Simulation summary

Calculations on La5Li5Si4N12 (space group P-4b2) with r²SCAN yield a distance to the convex hull of 0.0 meV atom⁻¹, a cohesive energy of 5.38 eV per atom and a density of 4.92 g/cm^3.
Calculations on Cu3CaBa4O9 (space group Pm-3n) with r²SCAN yield a L* value of 36, an a* (CIELAB colour) of -5, a CIELAB yellow-blue coordinate b* of -7 and a C* of 9.
Calculations on tetragonal Nb5Se4 (100) on top of orthorhombic SiS2 (100) with r2SCAN+rVV10 with HSE06 band edges (remark: this method failed a lab check: a barrier's change between two metals on one substrate) yield a φBn of 0.806 eV and a φBp of 3.07 eV.
With r²SCAN, we obtain for SrMnGe (space group P4/nmm) a distance between the nearest manganese and germanium atoms of 2.67 Å and a distance between the nearest strontium and germanium atoms of 3.25 Å.
Calculations on the boron interstitial (B_{i}) in non-crystalline Si3N4 with HSE (remark: this method failed its lab check in oxides; a learned potential made the glass) yield a CTL standard deviation across sites, (+3/+2), relative to E_VBM of 0.79 eV, a CTL standard deviation across sites, (+2/+1), relative to E_VBM of 0.48 eV and a CTL standard deviation across sites, (+3/+1), relative to E_VBM of 0.58 eV.
With r2SCAN+rVV10, we obtain for YDy2Rb3S6 (space group C2/m) (remark: 4f levels left out) a distance to the convex hull of 0.0 meV atom⁻¹ and a density of 4.44 g/cm^3.
With HSE, we obtain for GaTi3C2 (space group P63/mmc) a cell volume per atom of 12 Å³/atom.
With r²SCAN, we obtain for SnTiMg2O6 (space group R3) a second-order elastic constant C15 of -5.8 GPa.
Calculations on amorphous As7S73Te20 with r2SCAN+rVV10 (remark: a learned potential made the glass) yield a density of 3.17 g/cm^3.
With r2SCAN+D3(BJ), we obtain for ordered TlOCl0.5Br0.5 (space group Pmm2) an average electron effective mass of 0.24 m₀.
Calculations on V2PaCsO7 (space group P4/mmm) with r²SCAN yield an E_f of -2.9 eV per atom.
Calculations on MgAlO(PO4) (space group P21/c) (at 600 K) with r²SCAN yield a median mean free path (MFP) of heat-conducting phonons of 26 nm, a median heat-carrier speed of 3.8 km/s and a median lifetime of heat-carrying phonons of 5.6 ps.
With r²SCAN, we obtain for Y5Sn3 (space group I4/mcm) an average QTAIM charge of Y of 1.31 e and an average QTAIM charge of Sn of -2.19 e.
With r²SCAN, we obtain for Ti4KAsO2Te2 (space group P4/mmm) a magnetic moment per atom of 0.0 μB/atom.
Calculations on HgBiTlF6 (space group P-31c) with r²SCAN yield a calculated minimum direct band gap of 3.50 eV and a calculated band gap in the presence of spin-orbit coupling of 3.05 eV.
Calculations on Ga3Fe2 (space group P-3m1) with r²SCAN (remark: metallic, and in good metals electrons carry most of the heat) yield a K/μ of 1.80, a speed of longitudinal sound waves of 5.09 km/s, a shear-wave speed cs of 2.88 km/s, an average speed of sound of 3.20 km/s, a θD of 389 K and a theoretical minimum κL of 1.0 W m⁻¹ K⁻¹.
Calculations on CuLi4AsBrCl (space group Imm2) with GGA-PBEsol yield an average electron effective mass of 0.59 m₀.
With r²SCAN, we obtain for MgCuSb2 (space group P4/nmm) a density of 6.303 g/cm^3, an average nearest-neighbour interatomic distance of 2.840 Å, a cell length a of 4.251 Å, a c-axis lattice parameter of 9.661 Å and a ⟨dNN⟩ (Mg site, 12-fold coordination) of 3.168 Å.
With r2SCAN+rVV10, we obtain for non-crystalline B0.197C0.803:H (24 at.% H, 2.814 g/cc) (remark: a learned potential made the glass; the glass is under strong stress) a cv (harmonic, 500 K) of 1.43 kJ/(kg K) and a cv (harmonic, 600 K) of 1.66 kJ/(kg K).
In the lab, C8H18I4Si2 (P-1) shows a volume of 13.87 Å³/atom (293 K, diffraction). With r2SCAN+rVV10, we obtain for C8H18I4Si2 (space group P-1) a cell volume per atom of 14 Å³/atom.
Calculations on TaRb5S4F2 (space group Amm2) with r2SCAN+rVV10 yield a VB1–VB2 splitting of 0.05 eV.
With GW (G₀W₀@r2SCAN), we obtain for Cu2CaO3 (space group Cmmm) a calculated minimum direct band gap of 2.28 eV, a Z(VBM) of 0.67 and a spectral weight of the quasiparticle peak at the CBM of 0.65.
Calculations on MoTa3 (space group P4/nmm) with r²SCAN yield a cell length a of 3.241 Å, a c-axis lattice parameter of 13.19 Å, a density of 15.32 g/cm^3, an average nearest-neighbour interatomic distance of 2.793 Å and a separation of the closest pair of atoms of 2.775 Å.
Calculations on CoMn4V5 (space group P4/mmm) with r²SCAN yield an average imaginary part of the interband relative permittivity (800–2500 nm) of 36.
Calculations on a defect pair of the hydrogen interstitial and a hafnium substitutional on lanthanum (H_{i}–Hf_{La}) in A-La2O3 with HSE (remark: a level of Hf_La(0) may be missing) yield an association energy (energy released on pairing) for neutral defects of 3.55 eV.
Calculations on Nb2Mn4O9 (space group P-3c1) (absolute temperature 600 K) with r2SCAN+U yield an intragranular κ_lat along the a axis (grain size 100 nm) of 2.1 W m⁻¹ K⁻¹, an intragrain lattice thermal conductivity along b for a grain size of 100 nm of 2.1 W m⁻¹ K⁻¹ and a c-axis lattice thermal conductivity of a single 100 nm grain of 2.1 W m⁻¹ K⁻¹.
With HSE06 with spin–orbit coupling, we obtain for the MgS1−xTex (x = 0.625)/MgS1−xTex (x = 0.375) heterojunction grown on GaSb(001) a conduction band step from MgS0.375Te0.625 to MgS0.625Te0.375 of -0.033 eV, a valence band step from MgS0.625Te0.375 to MgS0.375Te0.625 of 0.149 eV, a calculated bandgap of MgS0.375Te0.625 of 2.769 eV and a calculated bandgap of MgS0.625Te0.375 of 2.885 eV.
Calculations on PrPt4B (space group P6/mmm) with r²SCAN yield a second-order elastic constant C11 of 305 GPa, a second-order elastic constant C12 of 141 GPa, a second-order elastic constant C13 of 135 GPa, a second-order elastic constant C33 of 331 GPa and a second-order elastic constant C44 of 53.0 GPa.
With HSE, we obtain for the (1 1 0) facet of ZrCdRbF7 (space group Cmcm) (outermost layer half a plane of Rb, subsurface F, from the bulk band edges) a surface EA of 2.0 eV.
With r2SCAN with HSE06 band edges, we obtain for an oxygen interstitial (O_{i}) in delafossite InCuO2 (at the allowed chemical potentials that minimize its formation energy) a formation energy (EF = Eg/2) of 0.91 eV.
With r²SCAN, we obtain for ordered K0.5Rb0.5IO3 (space group Pm) (remark: without LO-TO splitting) a highest phonon wavenumber at q = 0 (without LO–TO splitting) of 800 1/cm.
With HSE06 with spin–orbit coupling, we obtain for valence-band holes in wurtzite-stannite ZnCu2GeS4 (space group Pmn21) a Seebeck coefficient (1e+18 cm⁻³ doping, 900 K) of 680 μV K⁻¹, a Seebeck coefficient (1e+19 cm⁻³ doping, 900 K) of 482 μV K⁻¹, a Seebeck coefficient (1e+20 cm⁻³ doping, 900 K) of 292 μV K⁻¹ and a Seebeck coefficient (1e+21 cm⁻³ doping, 900 K) of 144 μV K⁻¹.